Task: estimate the HSE06 result for Cd4SSe2Te (Amm2) (at 4 GPa).
Answer: cell length a 4.270 Å, cell parameter along the b axis 8.557 Å, c lattice constant 12.09 Å, density 5.766 g cm⁻³, mean nearest-neighbour distance 2.572 Å and shortest Se nearest-neighbour distance 2.581 Å

Task: estimate the PBEsol result for Ag5In (C2/m).
Answer: cell length a 5.061 Å, cell parameter along the b axis 8.671 Å, c lattice constant 5.077 Å, density 10.42 g cm⁻³, mean nearest-neighbour distance 2.881 Å and lattice angle β of the conventional cell 110.7 °

Q: What does r2SCAN give for a substitutional indium impurity at the tellurium site (In_Te) in TeO3 (R-3c) (1 in 8)?
A: The cell length a is 4.962 Å, the c lattice constant is 13.29 Å, the average distance from the impurity site to the 6 nearest atoms is 2.116 Å and the relative change in mean atomic volume is 2.351 %.

Q: What does r2SCAN give for Sc3GaO (Pm-3m)?
A: The cell length a is 4.337 Å, the density is 4.492 g cm⁻³ and the mean nearest-neighbour distance is 2.348 Å.

Task: estimate the r2SCAN result for Cs2PtF4Cl2 (I4/mmm) (-2% uniaxial strain along [001]).
Answer: cell length a 7.074 Å, c lattice constant 8.143 Å, density 4.954 g cm⁻³, mean nearest-neighbour distance 2.329 Å, shortest Cl nearest-neighbour distance 2.315 Å and maximum distance from Cl to its first-shell neighbors 2.315 Å

Q: What does PBEsol give for FePt5 (Cmmm) (no spin)?
A: The cell length a is 3.839 Å, the cell parameter along the b axis is 11.57 Å, the c lattice constant is 3.850 Å, the density is 20.03 g cm⁻³ and the mean nearest-neighbour distance is 2.680 Å.

Q: What does r2SCAN give for TiRu2RhAl2 (Cmmm) (+1.2% uniaxial strain along [010])?
A: The cell length a is 4.255 Å, the cell parameter along the b axis is 12.75 Å, the c lattice constant is 3.033 Å, the density is 8.211 g cm⁻³, the mean nearest-neighbour distance is 2.604 Å and the shortest Ru nearest-neighbour distance is 2.600 Å.

Q: What does r2SCAN give for Si5C (I-4m2) (at 2.5 GPa)?
A: The cell length a is 3.553 Å, the c lattice constant is 15.33 Å, the density is 2.616 g cm⁻³, the mean nearest-neighbour distance is 2.152 Å, the shortest Si nearest-neighbour distance is 2.033 Å and the maximum distance from Si to its first-shell neighbors is 2.281 Å.

Task: estimate the SCAN result for AlB2-type ScB2 (P6/mmm).
Answer: cell length a 3.135 Å and c lattice constant 3.520 Å
Experimentally, it has a = 3.146, c = 3.517 Å (AlB2 type).

Q: What does r2SCAN give for Sb substituting for Mg in MgLa2MoO6 (C2/m) (1 in 4)?
A: The cell length a is 9.886 Å, the cell parameter along the b axis is 5.638 Å, the c lattice constant is 5.752 Å, the average distance from the impurity site to the 6 nearest atoms is 2.164 Å and the relative change in mean atomic volume is 3.630 %.

Q: What does r2SCAN give for a substitutional bromine impurity at the fluorine site (Br_F) in a sheet of TiF (1 in 18)?
A: The cell length a is 2.964 Å, the z_max − z_min of the atomic positions is 5.397 Å, the average distance from the impurity site to the 3 nearest atoms is 2.649 Å and the change in the in-plane area per atom is 0.841 %.

Task: estimate the HSE06 result for SrYScTe4 (P2/m) (+0.8% biaxial strain in the (001) plane).
Answer: cell length a 7.510 Å, cell parameter along the b axis 4.391 Å, c lattice constant 8.060 Å, density 4.782 g cm⁻³, mean nearest-neighbour distance 3.032 Å and shortest Y nearest-neighbour distance 3.027 Å

Task: estimate the HSE06 result for Sr2SiS4 (Ama2).
Answer: cell length a 9.793 Å, cell parameter along the b axis 10.23 Å, c lattice constant 7.111 Å, density 3.092 g cm⁻³ and mean nearest-neighbour distance 2.344 Å
When Sr2SiS4 (monoclinic, P21/m) is measured, the density is 3.18 g/cm³ (direct density measurement).

Task: estimate the r2SCAN result for ScInAl2N4 (C2/m).
Answer: cell length a 10.20 Å, cell parameter along the b axis 3.061 Å and c lattice constant 5.257 Å

Task: estimate the r2SCAN+rVV10 result for WMo2SSe5 (Cm).
Answer: cell length a 17.08 Å, cell parameter along the b axis 3.287 Å, c lattice constant 6.786 Å, density 7.285 g cm⁻³, mean nearest-neighbour distance 2.490 Å and lattice angle β of the conventional cell 106.2 °

Task: estimate the r2SCAN result for NbAu5 (Cmmm) (-1.6% uniaxial strain along [001]).
Answer: cell length a 4.391 Å, cell parameter along the b axis 12.21 Å, c lattice constant 3.942 Å, density 16.93 g cm⁻³, mean nearest-neighbour distance 2.806 Å and shortest Au nearest-neighbour distance 2.804 Å

Q: What does r2SCAN give for CaCoF5 (C2/m) (-3% biaxial strain in the (001) plane)?
A: The cell length a is 7.335 Å, the cell parameter along the b axis is 8.156 Å, the c lattice constant is 7.334 Å, the density is 3.351 g cm⁻³, the mean nearest-neighbour distance is 1.920 Å and the shortest Co nearest-neighbour distance is 1.840 Å.

Q: What does r2SCAN give for Cd3HgS3Te (Pmm2)?
A: The cell length a is 4.303 Å, the cell parameter along the b axis is 4.308 Å and the c lattice constant is 11.97 Å.

Q: What does rev-vdW-DF2 give for CaFe2O4-type SrIn2O4?
A: The cell length a is 9.876 Å, the cell parameter along the b axis is 3.298 Å and the c lattice constant is 11.562 Å.
When it is measured, a = 9.809, b = 3.265, c = 11.449 Å (diffraction, on the paper's own axes).

Q: What does r2SCAN give for In2Ga2SeTe3 (R3m) (-2.4% biaxial strain in the (0001) plane)?
A: The cell length a is 4.129 Å, the c lattice constant is 42.38 Å, the density is 6.615 g cm⁻³, the mean nearest-neighbour distance is 2.926 Å, the shortest In nearest-neighbour distance is 2.823 Å and the maximum distance from In to its first-shell neighbors is 3.078 Å.

Q: What does r2SCAN+D3(BJ) give for Pd5SnTe2 (I4/mmm)?
A: The cell length a is 4.009 Å, the c lattice constant is 19.48 Å, the density is 9.610 g cm⁻³, the mean nearest-neighbour distance is 2.684 Å and the mean interlayer d-spacing is 9.742 Å.

Task: estimate the HSE06 result for a substitutional antimony impurity at the phosphorus site (Sb_P) (3-fold site) in MgP2 (Cmce) (1 in 48).
Answer: cell length a 7.452 Å, cell parameter along the b axis 8.374 Å, c lattice constant 10.87 Å, average distance from the impurity site to the 2 nearest atoms 2.466 Å and relative change in mean atomic volume 1.118 %

Q: What does r2SCAN give for PdCu4In (F-43m)?
A: The cell length a is 6.876 Å, the density is 9.714 g cm⁻³ and the mean nearest-neighbour distance is 2.567 Å.

Q: What does r2SCAN give for TaNb2Cr2Mo (Cmmm) (-2.4% biaxial strain in the (010) plane)?
A: The cell length a is 3.094 Å, the cell parameter along the b axis is 4.670 Å, the c lattice constant is 12.49 Å, the density is 10.43 g cm⁻³, the mean nearest-neighbour distance is 2.560 Å and the shortest Ta nearest-neighbour distance is 2.546 Å.

Task: estimate the r2SCAN result for Ca4AlGa3O10 (Fmm2).
Answer: cell length a 7.871 Å, cell parameter along the b axis 14.41 Å, c lattice constant 7.655 Å, density 4.258 g cm⁻³ and mean nearest-neighbour distance 1.944 Å

Q: What does optB86b-vdW give for Bi3(TeO6)(BO3) (P6_3)?
A: The cell length a is 8.837 Å and the c lattice constant is 5.810 Å.
Experiment gives it a = 8.751, c = 5.898 Å (293 K, diffraction).

Q: What does PBEsol give for a (10-10) film of La3IrNi2Zn3 (about 12 Å thick (on the ordered crystal's own axes))?
A: The cell length a is 3.993 Å, the cell parameter along the b axis is 7.125 Å, the mean nearest-neighbour distance is 2.678 Å and the z_max − z_min of the atomic positions is 11.02 Å.

Q: What does r2SCAN give for a substitutional bismuth impurity at the tellurium site (Bi_Te) in Ba2SeTe (R-3m) (1 in 7)?
A: The cell length a is 4.836 Å, the c lattice constant is 23.96 Å, the average distance from the impurity site to the 6 nearest atoms is 3.545 Å and the relative change in mean atomic volume is 0.518 %.

Task: estimate the r2SCAN result for a substitutional tin impurity at the arsenic site (Sn_As) in Ca2AsI (P3m1) (25% Sn).
Answer: cell length a 4.491 Å, c lattice constant 8.172 Å, average distance from the impurity site to the 6 nearest atoms 3.092 Å and relative change in mean atomic volume 3.307 %

Q: What does r2SCAN give for Mg2SiO4 (Fd-3m) (+1.5% uniaxial strain along [111])?
A: The cell length a is 8.076 Å, the density is 3.549 g cm⁻³, the mean nearest-neighbour distance is 1.781 Å, the shortest Si nearest-neighbour distance is 1.667 Å, the maximum distance from Si to its first-shell neighbors is 1.671 Å and the average transverse strain is -0.300 %.
Measurements on unstrained Mg2SiO4 (γ (spinel), Fd-3m) find a = 8.076 Å (300 K, X-ray diffraction). Measurements on unstrained Mg2SiO4 (γ spinel, Fd-3m) find a density of 3.55 g/cm³ (298 K, magnesium end-member).

Task: estimate the HSE06 result for Zn2CdHgS3Se (Pm) (+1.2% biaxial strain in the (001) plane).
Answer: cell length a 6.727 Å, cell parameter along the b axis 4.060 Å, c lattice constant 6.963 Å, density 5.404 g cm⁻³, mean nearest-neighbour distance 2.433 Å and shortest Cd nearest-neighbour distance 2.559 Å

Task: estimate the PBE+D3 result for CaIrO3 (Cmcm).
Answer: cell length a 3.185 Å, cell parameter along the b axis 9.753 Å and c lattice constant 7.295 Å
In the lab, it shows a = 3.136, b = 9.883, c = 7.299 Å (293 K, diffraction, on the paper's own axes).